DFT results

[r²SCAN] K3SiS3 in C2/m: cell volume per atom = 27.5 Å³/atom
[PBEsol, at 300 K with vibrations, on the crystal relaxed again in that] NaCrSi2O6 in C2/c: cell volume per atom = 10.6 Å³/atom; vs measured: volume = 10.46 Å³/atom (diffraction)
[r2SCAN+rVV10] Ba2N in R-3m: cell volume per atom = 34.7 Å³/atom; vs measured: volume = 35.03 Å³/atom (293 K, diffraction)
[r²SCAN] Hf3NbN4 in P-6m2: cell volume per atom = 11.4 Å³/atom
[r2SCAN+rVV10] Mg2Al2Se5 in R-3m: cell volume per atom = 23.1 Å³/atom
[r²SCAN] Y3C in R-3m, at 1 GPa: cell volume per atom = 25.3 Å³/atom
[r2SCAN+rVV10] C32H28N10O4S2 in P-1: cell volume per atom = 9.8 Å³/atom
[r²SCAN] Y2ZrAg in P4/mmm: cell volume per atom = 25.7 Å³/atom
[r²SCAN] PaFe2Al in Fm-3m: cell volume per atom = 16.1 Å³/atom
[r²SCAN] Ag3SbI2F6 in C2/m: cell volume per atom = 21.0 Å³/atom
[r2SCAN+U] CsCoInF6 in Imma: cell volume per atom = 17.4 Å³/atom
[r²SCAN] Sr2MgRhZn6 in R-3m: cell volume per atom = 21.6 Å³/atom
[r²SCAN] AuAsOSe in P21: cell volume per atom = 23.4 Å³/atom
[HSE06] Cd3Hg2ZnTe6 in P3m1, +1.6% biaxial strain in the (0001) plane: cell volume per atom = 35.0 Å³/atom
[PBEsol] RbSnInBr4Cl2 in C2: cell volume per atom = 36.4 Å³/atom
[PBEsol] ordered Sn0.2Si0.8C in P3m1: cell volume per atom = 11.4 Å³/atom
[r2SCAN+rVV10] Ta2PdSe2S4 in C2/m: cell volume per atom = 20.4 Å³/atom
[r2SCAN+rVV10] ordered CdSe0.2S0.8 in R3m: cell volume per atom = 25.7 Å³/atom
[r2SCAN+rVV10] TlCu2IBr2 in P21/m: cell volume per atom = 26.8 Å³/atom
[r²SCAN] Eu2H5 in I41/amd: cell volume per atom = 11.6 Å³/atom
[r²SCAN] CaAg3Ga in I4mm: cell volume per atom = 21.0 Å³/atom
[r2SCAN+U] α-Na2CuP2O7: cell volume per atom = 12.5 Å³/atom; vs measured: volume = 12.65 Å³/atom (diffraction)
[r²SCAN] Fr2NbF6 in C2/m: cell volume per atom = 20.4 Å³/atom
[r2SCAN+rVV10] GaI2 in C2/m: cell volume per atom = 40.7 Å³/atom; vs measured: GaI2 (R3c): volume = 39.97 Å³/atom (diffraction)